a learned potential, harmonic, at constant volume, without any electrons' part, on a structure that the potential relaxed and DFT didn't run on Na2 Se4 Sn1 Zn1 in I4̄2m finished: MLIP harmonic CV(298 K) = 192.0 J/(mol K)
PET-MAD, harmonic, at constant volume, on a structure that the potential relaxed and DFT didn't run on Sc3NbN4 in P63/mmc finished: MLIP harmonic CV(298 K) = 147.2 J/(mol K)
a learned potential, harmonic, at constant volume, without any electrons' part, on a structure that the potential relaxed and DFT didn't run on Na4CaFe3P4O16 in P21/c finished: MLIP harmonic CV(298 K) = 487 J/(mol K)
a learned potential, harmonic, at constant volume, on a structure that the potential relaxed and DFT didn't run on Nb6 Si1 in C2/m finished: MLIP harmonic CV(298 K) = 160.3 J/(mol K)
PET-OMat, harmonic, at constant volume, on a structure that the potential relaxed and DFT didn't run on O5 Ru1 Zn3 in Pmm2 finished: MLIP harmonic CV(298 K) = 177.3 J/(mol K)
PET-MAD, harmonic, at constant volume, on a structure that the potential relaxed and DFT didn't run on Ga(CO3)F in Pnma finished: MLIP harmonic CV(298 K) = 95.4 J/(mol K)
PET-OMat, harmonic, at constant volume, on a structure that the potential relaxed and DFT didn't run on Ca1 Mn1 N3 Ti1 in Cmcm finished: MLIP harmonic CV(298 K) = 118.2 J/(mol K)
PET-MAD, harmonic, at constant volume, on a structure that the potential relaxed and DFT didn't run on K3SrF5 in P21/m finished: MLIP harmonic CV(298 K) = 208.8 J/(mol K)
PET-MAD, harmonic, at constant volume, on a structure that the potential relaxed and DFT didn't run on Ge2S3F2 in C2221 finished: MLIP harmonic CV(298 K) = 149.1 J/(mol K)
PET-MAD, harmonic, at constant volume, on a structure that the potential relaxed and DFT didn't run on Sb1 Sc2 Te5 in Pm finished: MLIP harmonic CV(298 K) = 193.6 J/(mol K)
a learned potential, harmonic, at constant volume, without any electrons' part, on a structure that the potential relaxed and DFT didn't run on C2 Nb2 Zr1 in R3̄m finished: MLIP harmonic CV(298 K) = 95.0 J/(mol K)
PET-MAD, harmonic, at constant volume, on a structure that the potential relaxed and DFT didn't run on Ca4 P2 Se1 in I4̄2d finished: MLIP harmonic CV(298 K) = 163.1 J/(mol K)
a learned potential, harmonic, at constant volume, without any electrons' part, on a structure that the potential relaxed and DFT didn't run on Ge1 Hf1 Mo1 N4 in C222₁ finished: MLIP harmonic CV(298 K) = 124.6 J/(mol K)
a learned potential, harmonic, at constant volume, on a structure that the potential relaxed and DFT didn't run on zincblende aluminium nitride (AlN) finished: MLIP harmonic CV(298 K) = 29.4 J/(mol K); vs experiment: AlN (P63mc): heat capacity 30.6 J/(mol K) (ceramic)
PET-MAD, harmonic, at constant volume, on a structure that the potential relaxed and DFT didn't run on Cu2 Ge1 Ni1 P4 in P1 finished: MLIP harmonic CV(298 K) = 176.8 J/(mol K)
PET-MAD, harmonic, at constant volume, on a structure that the potential relaxed and DFT didn't run on NbNi3P3 in Amm2 finished: MLIP harmonic CV(298 K) = 154.7 J/(mol K)
PET-MAD, harmonic, at constant volume, on a structure that the potential relaxed and DFT didn't run on Mg2 Sc2 Te5 in Cm finished: MLIP harmonic CV(298 K) = 215.1 J/(mol K)
a learned potential, harmonic, at constant volume, without any electrons' part, on a structure that the potential relaxed and DFT didn't run on Si3 Sr3 Y2 in Pc finished: MLIP harmonic CV(298 K) = 189.6 J/(mol K)
PET-MAD, harmonic, at constant volume, on a structure that the potential relaxed and DFT didn't run on AlSnTaO6 in P321 finished: MLIP harmonic CV(298 K) = 160.2 J/(mol K)
PET-OMat, harmonic, at constant volume, on a structure that the potential relaxed and DFT didn't run on Cu1 Mn2 O5 Sr1 in Pnma finished: MLIP harmonic CV(298 K) = 182.7 J/(mol K)
PET-OMat, harmonic, at constant volume, on a structure that the potential relaxed and DFT didn't run on BiNi2TiO6 in R3 finished: MLIP harmonic CV(298 K) = 199 J/(mol K)
a learned potential, harmonic, at constant volume, on a structure that the potential relaxed and DFT didn't run on Au1 Be1 Cd1 In1 Te4 in I4̄ finished: MLIP harmonic CV(298 K) = 187.2 J/(mol K)
PET-OMat, harmonic, at constant volume, on a structure that the potential relaxed and DFT didn't run on B1 Fe1 Ga1 in P6̄m2 finished: MLIP harmonic CV(298 K) = 59.1 J/(mol K)
PET-MAD, harmonic, at constant volume, on a structure that the potential relaxed and DFT didn't run on La1 S5 Si1 Y1 in P2₁/c finished: MLIP harmonic CV(298 K) = 176.8 J/(mol K)
PET-MAD, harmonic, at constant volume, on a structure that the potential relaxed and DFT didn't run on Sr2HfZn in Pmma finished: MLIP harmonic CV(298 K) = 98.0 J/(mol K)
PET-OMat, harmonic, at constant volume, on a structure that the potential relaxed and DFT didn't run on Ag1 Fe3 Ru3 in Pmm2 finished: MLIP harmonic CV(298 K) = 162.4 J/(mol K)
PET-MAD, harmonic, at constant volume, on a structure that the potential relaxed and DFT didn't run on O6 Sc2 Si1 Sr1 in Pnma finished: MLIP harmonic CV(298 K) = 182 J/(mol K)
a learned potential, harmonic, at constant volume, without any electrons' part, on a structure that the potential relaxed and DFT didn't run on Hf1 Se2 Tl1 in P3̄m1 finished: MLIP harmonic CV(298 K) = 96.4 J/(mol K)
PET-OMat, harmonic, at constant volume, on a structure that the potential relaxed and DFT didn't run on MnInAl2 in P4/nmm finished: MLIP harmonic CV(298 K) = 91.2 J/(mol K)
a learned potential, harmonic, at constant volume, without any electrons' part, on a structure that the potential relaxed and DFT didn't run on calcium titanosilicate (CaTiSiO5) in P2₁/c, element: Ca finished: MLIP harmonic CV(298 K) = 136.8 J/(mol K); vs experiment: heat capacity 138.9 J/(mol K) (298.15 K, evaluated compilation)
PET-MAD, harmonic, at constant volume, on a structure that the potential relaxed and DFT didn't run on YTi3N5 in Cmcm finished: MLIP harmonic CV(298 K) = 165.6 J/(mol K)
PET-OMat, harmonic, at constant volume, on a structure that the potential relaxed and DFT didn't run on Hf1 O5 V2 in Cmcm finished: MLIP harmonic CV(298 K) = 153.6 J/(mol K)